Computed values

a learned potential, quasi-harmonic to first order, at constant pressure, on a structure that the potential relaxed and DFT didn't predicts that Rh$_{5}$Zn$_{2}$GaB$_{2}$ (P4/mbm) has a C$_{p}$ at 300 K (MLIP) of 225 J/(mol K).

self-consistent phonons (a learned potential corrected by r2SCAN, on DFT's structure as the potential relaxed it when warm) gives GeSi$_{2}$ (Cmc2$_{1}$) (temperature: 300) a vibrational entropy at 300 K from SCPH with an r2SCAN-corrected machine-learning potential of 68.4 J/(mol K), a lowest temperature of dynamical stability from SCPH with an r2SCAN-corrected MLIP of 0.0 K and a SCPH anharmonicity σ at T = 300 K excluding zero-point fluctuations (interatomic potential corrected to the r2SCAN level) of 0.14.

PET-OMAD-S (machine-learned potential) predicts that maldonite (Au$_{2}$Bi) (at 4 GPa) has a wavenumber of the lowest-lying optical phonon at the Brillouin zone centre (negative if imaginary) of 16.42 cm^-1, an α$_{V}$/3 (300 K) of 10.27 10⁻⁶/K, a Grüneisen γ(300 K) of 2.164, an isobaric heat capacity C$_{p}$ at T = 300 K of 75.21 J/(mol K) and an entropy at 298.15 K of 161.28 J/(mol K).

DFT-PBEsol gives Al (Fm-3m) an α$_{V}$/3 (300 K) of 19.17 10⁻⁶/K, a Grüneisen γ(300 K) of 2.013, an isobaric heat capacity C$_{p}$ at T = 300 K of 23.79 J/(mol K) and an entropy at 298.15 K of 26.85 J/(mol K). In the lab, it shows a linear thermal expansion coefficient of 23.6 10⁻⁶/K (wrought), a Grüneisen parameter of 2.14 (adiabatic decompression), a heat capacity of 24.4 J/(mol K) (298.15 K, evaluated compilation) and a standard entropy of 28.3 J/(mol K) (298.15 K).

a learned potential, harmonic, at constant volume, on a structure that the potential relaxed and DFT didn't gives MgBeSi (P6$_{3}$/mmc) (element: Mg) a harmonic phonon heat capacity at 298 K calculated with a machine-learned potential of 61.8 J/(mol K).

PET-OMAD, anharmonic (SCPH), at 300 K (on a structure that the potential relaxed and DFT didn't) predicts that AgSn$_{3}$SbTe$_{5}$ (R3m) (temperature: 300) has a SCPH atomic volume at 300 K using a machine learning interatomic potential of 29.88 A^3/atom and a vibrational entropy at 300 K from SCPH with a machine-learning potential of 501 J/(mol K).

DFT-PBEsol predicts that LaPb$_{3}$ (Pm-3m) has a wavenumber of the lowest-lying optical phonon at the Brillouin zone centre (negative if imaginary) of 58.95 cm^-1, an α$_{V}$/3 (300 K) of 17.48 10⁻⁶/K, a Grüneisen γ(300 K) of 2.016, an isobaric heat capacity C$_{p}$ at T = 300 K of 103.68 J/(mol K) and an entropy at 298.15 K of 216.16 J/(mol K). Measurements on LaPb3 (Pm-3m) find a linear thermal expansion coefficient of 17.7 10⁻⁶/K (298 K, thermal expansion measured between 77 and 900 K).

PBEsol, harmonic gives PbMgO$_{3}$ (R3c) an upper bound over lower bound of the lowest phononic bandgap from DFT-PBEsol (taken as 1 without a gap) of 1.36, a phonon zero-point energy (ZPE) with the PBEsol functional of 61.0 meV per atom and a vibrational entropy at 298 K (PBEsol) of 100.0 J/(mol K).